DFT results

2H-YCuO2 in P63/mmc / PET-OMAD-S (machine-learned potential) / lowest zone-centre optic mode frequency (negative when imaginary): 59.26 1/cm / linear CTE α_avg (300 K): 2.395 10⁻⁶/K / in-plane (⊥ c) coefficient of linear thermal expansion at 300 K: -2.524 10⁻⁶/K / CTE ∥ c at 300 K: 12.23 10⁻⁶/K / average Grüneisen parameter at 300 K: 0.387 / heat capacity at 300 K under constant pressure: 81.28 J/(mol K)
WC-type ZrSe in P-6m2 / PBEsol / lowest zone-centre optic mode frequency (negative when imaginary): 238.2 1/cm / linear CTE α_avg (300 K): 7.715 10⁻⁶/K / average Grüneisen parameter at 300 K: 1.502 / heat capacity at 300 K under constant pressure: 47.18 J/(mol K) / S_298.15: 59.16 J/(mol K)
TaPt in P4/nmm / PET-OMAD-S (machine-learned potential) / lowest zone-centre optic mode frequency (negative when imaginary): 109.4 1/cm / linear CTE α_avg (300 K): 6.779 10⁻⁶/K / average Grüneisen parameter at 300 K: 2.013 / heat capacity at 300 K under constant pressure: 48.84 J/(mol K) / S_298.15: 78.02 J/(mol K)
hafnium zirconium nitride HfZr₃N in Pm3̄m / r2SCAN / lowest zone-centre optic mode frequency (negative when imaginary): 136.7 1/cm / linear CTE α_avg (300 K): 5.952 10⁻⁶/K / average Grüneisen parameter at 300 K: 1.257 / heat capacity at 300 K under constant pressure: 115.40 J/(mol K) / S_298.15: 156.95 J/(mol K)
marcasite FeTe₂ in Pnnm / PET-OMAD-S (machine-learned potential) / lowest zone-centre optic mode frequency (negative when imaginary): 102.6 1/cm / linear CTE α_avg (300 K): 9.664 10⁻⁶/K / average Grüneisen parameter at 300 K: 1.577 / heat capacity at 300 K under constant pressure: 71.25 J/(mol K) / S_298.15: 97.47 J/(mol K) [lab value: heat capacity 73.89 J/(mol K) (302.2 K), standard entropy 100.3 J/(mol K) (298 K)]
barium rhodium niobium oxide Ba₂RhNbO₆ in Fm3̄m / PET-OMAD-S (machine-learned potential) / lowest zone-centre optic mode frequency (negative when imaginary): 120.8 1/cm / linear CTE α_avg (300 K): 8.231 10⁻⁶/K / average Grüneisen parameter at 300 K: 1.657 / heat capacity at 300 K under constant pressure: 203.7 J/(mol K) / S_298.15: 219.8 J/(mol K)
TiSi in Cmcm / PET-OMAD-S (machine-learned potential) / lowest zone-centre optic mode frequency (negative when imaginary): 190.8 1/cm / linear CTE α_avg (300 K): 8.624 10⁻⁶/K / average Grüneisen parameter at 300 K: 1.524 / heat capacity at 300 K under constant pressure: 42.66 J/(mol K) / S_298.15: 41.38 J/(mol K) [lab value: TiSi (Pnma): linear thermal expansion coefficient 8.8 10⁻⁶/K (293 to 643 K), heat capacity 45.4 J/(mol K) (298 K), standard entropy 48.953 J/(mol K) (298 K)]
AgInS2 in P3m1 / PET-OMAD-S (machine-learned potential) / lowest zone-centre optic mode frequency (negative when imaginary): 60.07 1/cm / linear CTE α_avg (300 K): 15.63 10⁻⁶/K / in-plane (⊥ c) coefficient of linear thermal expansion at 300 K: 17.15 10⁻⁶/K / CTE ∥ c at 300 K: 12.59 10⁻⁶/K / average Grüneisen parameter at 300 K: 1.749 / heat capacity at 300 K under constant pressure: 96.12 J/(mol K)
SrCaAgBi intermetallic in F4̄3m / PBEsol / lowest zone-centre optic mode frequency (negative when imaginary): 56.64 1/cm / linear CTE α_avg (300 K): 19.41 10⁻⁶/K / average Grüneisen parameter at 300 K: 1.581 / heat capacity at 300 K under constant pressure: 100.60 J/(mol K) / S_298.15: 195.00 J/(mol K)
HfPdNiGa intermetallic in F4̄3m / r2SCAN / lowest zone-centre optic mode frequency (negative when imaginary): 90.82 1/cm / linear CTE α_avg (300 K): 13.66 10⁻⁶/K / average Grüneisen parameter at 300 K: 2.634 / heat capacity at 300 K under constant pressure: 101.28 J/(mol K) / S_298.15: 166.32 J/(mol K)
zircon-type HfSiO₄ / PBEsol / lowest zone-centre optic mode frequency (negative when imaginary): 135.6 1/cm / linear CTE α_avg (300 K): 2.752 10⁻⁶/K / average Grüneisen parameter at 300 K: 0.737 / heat capacity at 300 K under constant pressure: 100.98 J/(mol K) / S_298.15: 91.20 J/(mol K) [lab value: linear thermal expansion coefficient 3.6 10⁻⁶/K (298 to 1573 K, XRD)]
cobalt silicide CoSi in C2/m / PBEsol / lowest zone-centre optic mode frequency (negative when imaginary): 204.7 1/cm / linear CTE α_avg (300 K): 8.758 10⁻⁶/K / average Grüneisen parameter at 300 K: 1.778 / heat capacity at 300 K under constant pressure: 43.70 J/(mol K) / S_298.15: 42.24 J/(mol K) [lab value: CoSi (P213): linear thermal expansion coefficient 10.4 10⁻⁶/K (300 K, dilatometry), heat capacity 10.6 cal/(mol K) (293 K), standard entropy 10.3 cal/(mol K) (single crystal, 298 K)]
TaSiC₂ in R3m / PBEsol / lowest zone-centre optic mode frequency (negative when imaginary): 137.2 1/cm / linear CTE α_avg (300 K): 2.647 10⁻⁶/K / in-plane (⊥ c) coefficient of linear thermal expansion at 300 K: 3.020 10⁻⁶/K / CTE ∥ c at 300 K: 1.900 10⁻⁶/K / average Grüneisen parameter at 300 K: 0.709 / heat capacity at 300 K under constant pressure: 68.88 J/(mol K)
Mg2Sc6O in Fm-3m / PBEsol / lowest zone-centre optic mode frequency (negative when imaginary): 60.95 1/cm / linear CTE α_avg (300 K): 10.85 10⁻⁶/K / average Grüneisen parameter at 300 K: 1.114 / heat capacity at 300 K under constant pressure: 214.74 J/(mol K) / S_298.15: 260.10 J/(mol K)
SbTe₃ in P4/mmm / PBEsol / lowest zone-centre optic mode frequency (negative when imaginary): 44.94 1/cm / linear CTE α_avg (300 K): 17.11 10⁻⁶/K / average Grüneisen parameter at 300 K: 2.231 / heat capacity at 300 K under constant pressure: 103.36 J/(mol K) / S_298.15: 201.96 J/(mol K)
SrAl₄ intermetallic in I4/mmm / PET-OMAD-S (machine-learned potential) / lowest zone-centre optic mode frequency (negative when imaginary): 65.33 1/cm / linear CTE α_avg (300 K): 19.73 10⁻⁶/K / average Grüneisen parameter at 300 K: 1.728 / heat capacity at 300 K under constant pressure: 117.95 J/(mol K) / S_298.15: 157.15 J/(mol K)